Experimentally, LaVO4 (P21/c) has a volume of 13.90 Å³/atom (293 K, diffraction). At the PBE0 level, zircon-type LaVO₄ shows a mean atomic volume of 15.1 A^3/atom.